Calculated properties

DFT (PBEsol) gives cubic magnesia (space group Fm-3m) a Poisson's ratio (Voigt–Reuss–Hill average) of 0.185, a vL (polycrystal) of 9.548 km s⁻¹, a transverse sound velocity vt of the polycrystalline aggregate of 5.936 km s⁻¹ and a Debye temperature derived from elastic moduli of 925.1 K. In experiments on it, the Poisson's ratio is 0.175 (cubic, 293 K, polycrystal average from single-crystal data), the longitudinal speed of sound is 9.699 km/s (rock salt, 298 K, Hill average from single-crystal constants, ultrasonic pulse), the transverse speed of sound is 6.03 km/s and the Debye temperature is 946 K (periclase, single crystal).

DFT (PBEsol) predicts that rhombohedral indium aluminum nitride InAlN2 (space group R-3m) ([1-100]–[0001] shear strain: +3.38%) (remark: doubtful) has an orientationally averaged effective hole mass (harmonic average) of 0.679 m0.

r2SCAN+rVV10 predicts that tetragonal thallium cadmium fluoride Tl3CdF5 (space group P4/nmm) has a theoretical density of 8.19 g/cm^3, a formation energy ΔEcp relative to the most competing phases of 19 meV/atom and a cohesive energy (E_coh) of 3.51 eV/atom.

DFT-LDA predicts that rhombohedral Al4P3As (space group R3m) has a C13 of 46.25 GPa, a C33 of 165.9 GPa, a C44 of 40.35 GPa, a Poisson's ratio (Voigt–Reuss–Hill average) of 0.274, a HV (empirical estimate) of 6.924 GPa and a vL (polycrystal) of 7.281 km s⁻¹.

DFT (PBEsol) predicts that rhombohedral Ba2SrAl3Si3H3 (space group R3) has an orientationally averaged effective hole mass (harmonic average) of 1.196 m0, an arithmetic mean of the Voigt and Reuss shear moduli of 41.52 GPa, a Young's modulus (Voigt–Reuss–Hill average) of 99.13 GPa, a highest phonon frequency at q = 0 for the cell used in the calculation of 1220 cm-1, an excess enthalpy over a mechanical mixture of P3m1 SrAlSiH and P3m1 BaAlSiH of 2.676 meV/atom and a Poisson's ratio (Voigt–Reuss–Hill average) of 0.194.

DFT-LDA predicts that an isolated sheet of trigonal zirconium ditelluride (space group P-3m1) (number of layers: 4) has an energy of cleavage of 0.33 J/m2.

DFT (r2SCAN) gives rhombohedral Cu2Cr3SbS8 (space group R-3m) a V/N of 18.0 A^3/atom.

r2SCAN+rVV10 predicts that monoclinic CsLi2AgPo2 (space group C2/m) has a computed minimum direct energy gap of 1.20 eV.

DFT (r2SCAN) gives tetragonal Sr-Zn-Bi compound SrZnBi2 (space group I4/mmm) a theoretical density of 7.90 g/cm^3, a formation energy ΔEcp relative to the most competing phases of 13 meV/atom, a cohesive energy (E_coh) of 2.49 eV/atom and a DOS at the Fermi level of 0.16 per eV per atom.

DFT (PBE) gives Ba2N (space group R-3m) (at 2 GPa) a computed Eg of 0.00 eV. Measurements on Ba2N (R-3m) at ambient pressure find a band gap of 0 eV (metallic, no gap).

hybrid DFT (HSE06) predicts that elpasolite Cs2NaBiF6 has a computed Eg of 6.46 eV.

rev-vdW-DF2 predicts that monoclinic calcium yttrium bromide CaY2Br6 (space group C2/m) has an E_f of -1.78 eV/atom.